Computed values

We ran r2SCAN+rVV10 and r2SCAN on BaSrMgP2 (space group Cmc21) and found that its 11 component of the elastic stiffness tensor in Voigt notation is 88.3 GPa, its 12 component of the elastic stiffness tensor in Voigt notation is 15.3 GPa, its 13 component of the elastic stiffness tensor in Voigt notation is 28.8 GPa, its 22 component of the elastic stiffness tensor in Voigt notation is 56.9 GPa, its 23 component of the elastic stiffness tensor in Voigt notation is 38.0 GPa and its 33 component of the elastic stiffness tensor in Voigt notation is 79.7 GPa.
We ran r²SCAN on Ge₄SnSSe₄ (space group R3m, no. 160) (+2.25% uniaxial strain parallel to [11̄00]) (remark: without LO-TO splitting) and found that its top zone-centre optical mode is 252 cm-1.
When V₄MnRu₃ (space group P4/mmm, no. 123) is calculated with r²SCAN, the net magnetic moment μ is 0.23 Bohr magnetons per atom.
We ran r2SCAN+rVV10 on tungsten(IV) selenide (WSe₂) (space group P6̄m2, no. 187) and found that its V/N is 20.9 A^3/atom. Experiment gives WSe2 (P63/mmc) a volume of 20.26 Å³/atom (diffraction).
When BaHfSe₃ (space group C2/c, no. 15) is calculated with r2SCAN+rVV10, the energy offset between the first and second valence bands is 0.00 eV.
When corundum-type dirhodium trioxide (at T = 600 K) is calculated with r²SCAN, the frequency at which the normalised accumulated lattice thermal conductivity for 100 nm crystallites reaches 50% is 135 cm-1 and the frequency at which the normalised accumulated lattice thermal conductivity for 100 nm crystallites reaches 90% is 245 cm-1.
When HfZr3Ni2 (space group Fmm2) is calculated with r²SCAN, the reflectance at 450 nm is 55 %, the reflectance at 550 nm is 61 %, the reflectance at 633 nm is 65 % and the reflectance at 650 nm is 65 %.
When MgNi₄B₄ (space group P4₂/n, no. 86) is calculated with r²SCAN, the reflectance at 450 nm is 49 %, the reflectance at 550 nm is 55 %, the reflectance at 633 nm is 53 % and the reflectance at 650 nm is 52 %.
We ran DFT-LDA on MgPtSi (space group P4/nmm, no. 129) and found that its computed bandgap energy is 0.00 eV. As measured, MgPtSi (phase not stated) has a band gap of 0 eV (a metal, no gap).
When Cd5Se3Te2 (space group R3m) (+1.5% uniaxial strain along [0001], other dimensions held) is calculated with r²SCAN, the softest optical mode frequency at q = 0 (negative if unstable) is 21.84 cm-1.
When SrCdB2O5 (space group C2/c) is calculated with r2SCAN shifted to the HSE06 gap, the refractive index n for 589 nm light polarised at 47° to the c axis is 1.74, the refractive index along the b axis at 589 nm is 1.74 and the index of refraction at 37° to the a-axis for a wavelength of 589 nm is 1.76.
When Ba₃In₃Al₂ (space group Cmcm, no. 63) is calculated with r²SCAN, the Im ε_inter at ħω = 3 eV is 12 and the Im ε_inter at ħω = 5 eV is 4.1.
When the (10-10) surface of K6CoSe4 (space group P63mc) (ending in K over 2 K, from the bulk band edges) is calculated with HSE, the surface ionization potential (IP) is 3.27 eV.
When WSeBr2I2 (space group P1) is calculated with rev-vdW-DF2 (remark: doubtful), the electron band mass is 1.58 m0.
When Sr₄EuCl₁₀ (space group I4/mmm, no. 139) is calculated with r2SCAN+rVV10 shifted to the HSE06 gap, the refractive index in the long-wavelength limit is 1.66, the electronic contribution to the dielectric constant is 2.76, the real part of the complex refractive index at 589 nm is 1.68, the long-wavelength Δn is 0.001, the optical birefringence at 589 nm is 0.001 and the Abbe number (νd) is 52.
When Mg3Pd3In2 (space group Immm) is calculated with r²SCAN, the reflectance at 450 nm is 68 %, the reflectance at 550 nm is 72 %, the reflectance at 633 nm is 75 % and the reflectance at 650 nm is 75 %.
When Sr₂Zn₄SnSi₃ (space group P4̄m2, no. 115) is calculated with r²SCAN, the silicon 3p occupation number per atom is 3.9 and the occupied Si 3p band centre relative to EF is -2.98 eV.
We ran TM on Cs₄Au₂AsP (space group Amm2, no. 38) and found that its electron band mass is 0.36 m0.
We ran r2SCAN+U on LiTiO2 (space group P-1) and found that its V/N is 9.5 A^3/atom.
When the CuAu(101)/ReB₂(101̄0) interface is calculated with r2SCAN+rVV10, the work of separation is 3.23 J/m2, the work of adhesion (capped at twice the metal surface energy) is 2.81 J/m2, the contact angle (CA) is 0 ° and the separation between the metal and substrate slabs is 2.04 Å.
When cadmium diarsenide (CdAs₂) (space group I4₁22, no. 98) is calculated with r2SCAN+rVV10, the Bader partial charge averaged over Cd sites is 0.59 e and the Bader partial charge averaged over As sites is -0.29 e.
We ran GGA-PBEsol on ZnSnBi₂ (space group I4̄2d, no. 122) and found that its softest optical mode frequency at q = 0 (negative if unstable) is 25.00 cm-1.
When NbZrTa₂Ge₂ (space group I4mm, no. 107) is calculated with PET-MAD-S 1.6 (machine-learned potential), the softest optical mode frequency at q = 0 (negative if unstable) is 98.36 cm-1.
When the (100) face of ZrMoSi (space group Pnma, no. 62) (3.5 Å thick film) is calculated with GGA-PBEsol, the N(E) within ~0.2 eV of EF is 0.970 states/eV per atom.